Cu3PS4 in Pmn2_1, No. 31, biaxially strained by -0.5% in the (010) plane by PET-OMAD-S (machine-learned potential) => average volume per atom 16.6 Å^3/atom [experiment: unstrained Cu3PS4 (Pmn21): volume 17.52 Å³/atom (diffraction)]
anatase TiO2 in I41/amd, +2% biaxial strain in the (001) plane by r2SCAN => calculated Eg^dir 2.768 eV [experiment: unstrained TiO2 (anatase, I41/amd): smallest direct gap 3.5 eV]
Cr2AlC (0001) grown on CsAu (110) by r2SCAN+rVV10 (remark: this method failed a lab check: work of separation) => work of interfacial separation 1.42 J/m²
PtCa2O4 in Imma, No. 74 by r2SCAN => ΔHf -2.12 eV per atom
Ba2VO9P2 in C2/c, No. 15 by r2SCAN+U => mean Bader effective charge QB of Ba 1.70 e, mean Bader effective charge QB of V 2.17 e, mean Bader effective charge QB of P 3.86 e, mean Bader effective charge QB of O -1.48 e
Tl2SCl6 in Immm, No. 71 by PBEsol (remark: without LO-TO splitting) => highest Γ-point phonon frequency 344 cm⁻¹
C10H9BrRu in P2_1/m, No. 11 by r2SCAN+rVV10 => electric field gradient Vzz at Ru 12.2 ×10²¹ V/m², ruthenium electric field gradient (EFG) asymmetry parameter 0.04, Ru NQCC (absolute value) 135 MHz, max. NQR freq. (Ru) 40.6 MHz, electric field gradient Vzz at Br 76.2 ×10²¹ V/m², bromine electric field gradient (EFG) asymmetry parameter 0.01
MgNiO2 in P4/mmm, temperature: 300 by Boltzmann equation in PET-OMat, on a structure that the potential relaxed and DFT didn't => MLIP-BTE ⟨κ_lat⟩ at 300 K 31.91 W/(m K), κL along the highest-κL direction (BTE, MLIP, 300 K) 32.88 W/(m K), min. principal κL (300 K, BTE, MLIP) 29.97 W/(m K), κph anisotropy ratio (max/min, 300 K, MLFF + BTE) 1.10, average isotopically pure lattice thermal conductivity at 300 K (BTE, machine-learning potential) 33.14 W/(m K), mean ratio of phonon linewidth to phonon frequency at 300 K from the Boltzmann equation with MLIP force constants 1.56 %
Au2LaCa in Amm2, No. 38 by r2SCAN => ΔHf -0.87 eV per atom
FeRh4CuGa2 in P4/mmm by r2SCAN => 11 component of the elastic stiffness tensor in Voigt notation 359 GPa, 12 component of the elastic stiffness tensor in Voigt notation 120 GPa, 13 component of the elastic stiffness tensor in Voigt notation 174 GPa, 33 component of the elastic stiffness tensor in Voigt notation 299 GPa, 44 component of the elastic stiffness tensor in Voigt notation 116 GPa, 66 component of the elastic stiffness tensor in Voigt notation 61.7 GPa
Sc4NiCu2Zn in R-3m by r2SCAN => number of electrons in occupied 3d states per Zn atom 9.9, occupied Zn 3d band center relative to the Fermi level -7.30 eV
Pd3Ba4Ge in Pmm2, No. 25 by r2SCAN => avg. Bader vol. (Ba) 30.7 Å³, avg. Bader vol. (Pd) 32.7 Å³, avg. Bader vol. (Ge) 33.4 Å³
La2GeMoO8 in I-4, No. 82 by r2SCAN (remark: has imaginary modes) => minimum phonon frequency (negative if imaginary) -37 cm⁻¹, high-frequency edge of the phonon DOS 901 cm⁻¹
Zn2La2Ge3 in Cmcm, No. 63 by r2SCAN => electric field gradient Vzz at Zn 2.74 ×10²¹ V/m², zinc electric field gradient (EFG) asymmetry parameter 0.89, Zn NQCC (absolute value) 8.07 MHz, max. NQR freq. (Zn) 2.18 MHz
KAgMgTe2 in I-4m2 by r2SCAN+rVV10 => magnetization M 0.00 μB/atom
BiNa3Se4 in Cmmm, No. 65 by r2SCAN (remark: doubtful: it relaxed to a cell whose proportions differ from the given one's by over 8%) => lowest zone-centre optic mode frequency (negative when imaginary) 49.16 cm⁻¹